First-principles data

We ran r²SCAN+rVV10 on a TbAs(100) [Fm-3m]/BaCeO3(010) [Pnma] stack and found that its shortest nearest-neighbor distance across the interface is 2.24 angstrom and its interface dipole barrier is 1.92 eV.
When Ta2V3P2 (C2/m, no. 12) is calculated with DFT (r2SCAN), the reflectance at 450 nm is 51 %, the reflectance at 550 nm is 53 %, the reflectance at 633 nm is 57 % and the reflectance at 650 nm is 58 %.
When C18H11BrCl2N2O (P-1) is calculated with r²SCAN+SOC, the spin-splitting energy ΔE (VB) is 0.00 meV, the valence-band spin-splitting strength αv is 0.00 eV Å, the conduction-electron spin splitting is 0.00 meV and the coefficient α of the linear-in-k spin splitting in the conduction band is 0.00 eV Å.
We ran hybrid DFT (HSE06) on CsHo(SeO4)2 (P-3, no. 147) (remark: 4f levels left out) and found that its computed direct band gap is 6.24 eV.
When Al4PAsSb2 (Amm2) is calculated with PET-OMAD-S (machine-learned potential), the GH is 32.48 GPa, the Young's modulus E in the Hill approximation is 82.80 GPa, the Poisson's ratio (Voigt–Reuss–Hill average) is 0.274, the empirical-model Hv is 4.905 GPa, the polycrystalline longitudinal elastic wave velocity vl is 5.261 km/s and the shear sound speed (polycrystalline) is 2.933 km/s.
When CaSnTeO6 (P312, no. 149) is calculated with DFT-PBEsol, the mh* (harmonic average over directions) is 3.447 mₑ.
We ran rVV10 on InSbSe3 (Cmc21, no. 36) and found that its minimum optical phonon frequency ω_min at the Γ point (imaginary modes negative) is 27.15 1/cm.
When Hf4BSe5 (C2/m, no. 12) is calculated with DFT (r2SCAN), the ε2^inter(0.5 eV) is 2.7, the ε2^inter(0.75 eV) is 0.89, the ε2^inter(1 eV) is 1.4, the ε2^inter(1.25 eV) is 3.0, the ε2^inter(1.5 eV) is 10 and the ε2^inter(2 eV) is 10.
We ran r²SCAN+SOC on electrons in BaVN2 (Cmce) (remark: The undoped crystal's own electrons and holes change the coefficient by 10 μV/K or more up to 10¹⁸ per cm³ at 300 K, up to 10²⁰ at 600 K and up to 10²¹ at 900 K, and the second set's often at heavier doping and lower temperature too. Those values hang on the gap, and on giving electrons and holes the same relaxation time. r2SCAN usually makes a gap too narrow) and found that its Seebeck coefficient at room temperature and a carrier concentration of 1e+18 cm⁻³ is -582 uV/K, its Seebeck coefficient at room temperature and a carrier concentration of 1e+19 cm⁻³ is -538 uV/K, its Seebeck coefficient at room temperature and a carrier concentration of 1e+20 cm⁻³ is -343 uV/K and its Seebeck coefficient at room temperature and a carrier concentration of 1e+21 cm⁻³ is -158 uV/K.
We ran DFT (r2SCAN) on Sc2RhPtAl4 (Amm2, no. 38) and found that its lightness (L*) is 77, its CIELAB red-green coordinate a* is 2, its color parameter b* is 5 and its chroma (C*ab) is 5.
We ran DFT (r2SCAN) on Ba2Bi2CuMgF14 (C2/c, no. 15) and found that its magnetic moment at the Cu site is 0.77 μ_B.
We ran DFT (r2SCAN) on LaCuAgSn2 (I-4m2, no. 119) and found that its magnitude of the Cu quadrupole coupling constant is 6.72 MHz, its highest-frequency Cu NQR line is 3.36 MHz, its Ag-site Vzz is -3.48 ×10²¹ V/m², its silver electric field gradient (EFG) asymmetry parameter is 0.00, its Sn-site Vzz is 9.86 ×10²¹ V/m² and its tin electric field gradient (EFG) asymmetry parameter is 0.00.
When Cs2MnNpO6 (I4/mmm, no. 139) is calculated with r²SCAN+U, the net magnetic moment μ is 0.00 μB/atom.
When Rb2Al2Sb3 (C2/m) is calculated with r²SCAN+rVV10, the rms atomic displacement of rubidium per Cartesian direction at 0 K is 0.055 angstrom, the rms atomic displacement of aluminum per Cartesian direction at 0 K is 0.058 angstrom and the rms atomic displacement of antimony per Cartesian direction at 0 K is 0.044 angstrom.
We ran PBEsol+DMFT on Zr2Mn3Ga (R-3m, no. 166) (at 5 GPa) and found that its maximum PM-phase persistent d-shell moment is 0.750 μ_B, its largest instantaneous d-shell moment m_inst is 2.162 μ_B and its effective mass enhancement is 1.700.
When holes in Mg6Se5S (C2/m, no. 12) is calculated with r²SCAN+SOC, the Seebeck coefficient at 600 K and a carrier concentration of 1e+18 cm⁻³ is 676 uV/K, the Seebeck coefficient at 600 K and a carrier concentration of 1e+19 cm⁻³ is 478 uV/K, the Seebeck coefficient at 600 K and a carrier concentration of 1e+20 cm⁻³ is 286 uV/K and the Seebeck coefficient at 600 K and a carrier concentration of 1e+21 cm⁻³ is 123 uV/K.
When SiP (C2/m, no. 12) (+3% uniaxial strain along [010]) is calculated with r²SCAN+D3(BJ), the volume is 20.6 Å³/atom. When unstrained SiP (Cmc21) is measured, the volume is 20.64 Å³/atom (293 K, diffraction).
When AgPdZr2F11 (C2/m, no. 12) is calculated with DFT (r2SCAN), the largest local spin moment inside an integration sphere is 1.47 μ_B.
When Li7Ba2 (R-3m, no. 166) is calculated with DFT (r2SCAN), the barium 5d density of states at the Fermi energy per eV per barium atom is 1.38.
When Hf3Pd4In2 (P-3m1, no. 164) is calculated with DFT (r2SCAN), the first-neighbor distance r(Pd–In) is 2.74 angstrom and the first-neighbor distance r(Hf–Pd) is 2.76 angstrom.
When an InN(0001)A [P63mc]/YSF(0001) [P63/mmc] stack is calculated with r²SCAN+rVV10, the work of separation W_sep is 1.27 J/m^2 and the shortest nearest-neighbor distance across the interface is 2.17 angstrom.
We ran r²SCAN+rVV10 on MnIn2Se3S (P1) and found that its linear pressure coefficient of Eg is 10.1 meV/GPa, its computed band gap volume deformation potential is -0.35 eV, its computed rate of change of the minimum vertical gap with the natural logarithm of volume is -0.35 eV, its d ln M/d ln V is 0.05 and its B is 34.2 GPa.
We ran r²SCAN+rVV10 on a Co2Si(101) [Pnma]/AlSb(111)B [F-43m] stack, coincidence cell 2 (remark: this method failed a lab check: work of separation) and found that its work of separation W_sep is 2.95 J/m^2.
We ran r²SCAN+U+rVV10 shifted to the HSE06 gap on In2VBr5 (Fmm2) and found that its refractive index along the a axis at 589 nm is 2.24, its refractive index for 589 nm light polarised parallel to the b-axis is 2.16 and its refractive index nc at 589 nm is 2.17.